Simulation summary

Q: What does PET-OMat-S (machine-learned potential) give for La<sub>2</sub>IrRh [No. 225]?
A: The mean atomic volume is 23.2 Å^3/atom.

Task: estimate the GGA-PBEsol result for w-boron nitride [No. 186].
Answer: mean atomic volume 5.9 Å^3/atom
Experimentally, BN (F-43m) has a volume of 5.91 Å³/atom (diffraction).